Calculated properties

crystal & space group & case & theory & result & experiment \\
\hline
Ba-Zn-Bi compound Ba$_2$Zn$_3$Bi$_4$ & P4mm & - & r2SCAN+rVV10 & density ρ 8.12 g/cc; ΔE vs. competing phases 35 meV atom⁻¹; cohesive energy of the solid 2.71 eV/atom; DOS at the Fermi level 0.24 per eV per atom & - \\
SiO2 & I-42d & - & DFT-r2SCAN & density ρ 2.23 g/cc; ΔE vs. competing phases 6 meV atom⁻¹; cohesive energy of the solid 6.47 eV/atom & SiO2 (amorphous, fused quartz glass): density 2.2 g/cm³ (293 K); SiO2 (phase not stated): cohesive energy 1864.9 kJ/mol (enthalpy of atomisation at 298 K) \\
molybdenum sulfide MoS$_3$ & P2$_1$/m & - & r2SCAN+rVV10 & density ρ 3.88 g/cc; ΔE vs. competing phases 292 meV atom⁻¹; cohesive energy of the solid 4.26 eV/atom & - \\
bismuth telluride BiTe$_2$ & P4/nmm & without spin polarization & DFT-r2SCAN & density ρ 8.06 g/cc; cohesive energy of the solid 2.32 eV/atom; DOS at the Fermi level 0.561 per eV per atom & - \\
Ti8Sb & P63/mmc & - & DFT-r2SCAN & density ρ 5.24 g/cc; ΔE vs. competing phases 84 meV atom⁻¹; cohesive energy of the solid 4.56 eV/atom; DOS at the Fermi level 0.70 per eV per atom & - \\
Ti3Te & Pm-3n & no spin & DFT-r2SCAN & density ρ 6.48 g/cc; cohesive energy of the solid 4.45 eV/atom; DOS at the Fermi level 1.451 per eV per atom & - \\
CeAu4In2 & I4/mmm & - & DFT-PBE & density ρ 12.78 g/cc; ΔE vs. competing phases 25 meV atom⁻¹; cohesive energy of the solid 3.46 eV/atom; DOS at the Fermi level 1.52 per eV per atom & - \\
HfZrTi4 & P6/mmm & - & DFT-r2SCAN & density ρ 6.68 g/cc; ΔE vs. competing phases 35 meV atom⁻¹; cohesive energy of the solid 5.11 eV/atom; DOS at the Fermi level 0.65 per eV per atom & - \\
sodium radium osmium oxide NaRa$_2$OsO$_6$ & P-3m1 & - & DFT-r2SCAN & density ρ 8.40 g/cc; ΔE vs. competing phases 34 meV atom⁻¹; cohesive energy of the solid 5.04 eV/atom; DOS at the Fermi level 0.35 per eV per atom & - \\
KCaCl3 & R3c & - & DFT-r2SCAN & density ρ 2.08 g/cc; ΔE vs. competing phases 14 meV atom⁻¹; cohesive energy of the solid 3.92 eV/atom & KCaCl3 (chlorocalcite (orthorhombic), Pnma): density 2.16 g/cm³ \\
potassium manganese oxide KMn$_2$O$_3$ & Immm & - & r2SCAN+U & density ρ 4.18 g/cc; ΔE vs. competing phases 56 meV atom⁻¹; DOS at the Fermi level 0.20 per eV per atom & - \\
YOs3B2 & P6/mmm & - & DFT-r2SCAN & density ρ 14.16 g/cc; cohesive energy of the solid 7.18 eV/atom; DOS at the Fermi level 0.47 per eV per atom & - \\
platinum ruthenium fluoride PtRuF$_6$ & R-3 & - & DFT-r2SCAN & density ρ 6.47 g/cc; ΔE vs. competing phases 84 meV atom⁻¹; cohesive energy of the solid 3.74 eV/atom & - \\
Hf(AsO$_4$)Cl & P-1 & - & DFT-r2SCAN & density ρ 4.94 g/cc; ΔE vs. competing phases 28 meV atom⁻¹; cohesive energy of the solid 5.37 eV/atom & - \\
Cs4PtCO3 & P-6m2 & - & r2SCAN+rVV10 & density ρ 5.48 g/cc; ΔE vs. competing phases 37 meV atom⁻¹; cohesive energy of the solid 4.13 eV/atom & - \\
vanadium tungsten silicide VWSi & Pnma & - & DFT-r2SCAN & density ρ 10.65 g/cc; cohesive energy of the solid 6.11 eV/atom; DOS at the Fermi level 0.58 per eV per atom & - \\
niobium phosphide NbP & P6$_3$/mmc & without spin polarization & DFT-PBE & density ρ 6.43 g/cc; cohesive energy of the solid 6.21 eV/atom; DOS at the Fermi level 0.49 per eV per atom & NbP (tetragonal, I41md): density 6.5 g/cm³ (298 K) \\
zinc aluminum arsenide ZnAl$_8$As$_9$ & P3m1 & - & DFT-r2SCAN & density ρ 3.86 g/cc; ΔE vs. competing phases 33 meV atom⁻¹; cohesive energy of the solid 3.66 eV/atom; DOS at the Fermi level 0.16 per eV per atom & - \\
SrCaMnSb2 & Pna21 & - & DFT-r2SCAN & density ρ 4.63 g/cc; cohesive energy of the solid 3.41 eV/atom & - \\
Ce2In & P63/mmc & - & DFT-r2SCAN & density ρ 7.21 g/cc; ΔE vs. competing phases 0 meV atom⁻¹; cohesive energy of the solid 3.86 eV/atom; DOS at the Fermi level 0.96 per eV per atom & - \\
Ta-Bi compound TaBi$_2$ & C2/m & - & DFT-r2SCAN & density ρ 13.09 g/cc; ΔE vs. competing phases 218 meV atom⁻¹; cohesive energy of the solid 3.96 eV/atom; DOS at the Fermi level 0.179 per eV per atom & - \\
FeSeS & P21/c & no spin & DFT-r2SCAN & density ρ 6.31 g/cc; cohesive energy of the solid 3.71 eV/atom & - \\
NaCl-type ScP & - & - & DFT-PBEsol & density ρ 3.486 g/cc; mean nearest-neighbor separation 2.625 angstrom; cell parameter a 5.250 angstrom; average distance from the P site to its 6 nearest neighbors 2.625 angstrom & density 3.364 g/cm³ (X-ray), a = 5.312 Å (X-ray diffraction) \\
spinel CdCr$_2$Se$_4$ & Fd-3m & - & r2SCAN+rVV10 & density ρ 5.68 g/cc; ΔE vs. competing phases -26 meV atom⁻¹; cohesive energy of the solid 3.63 eV/atom & density 5.68 g/cm³ (spinel) \\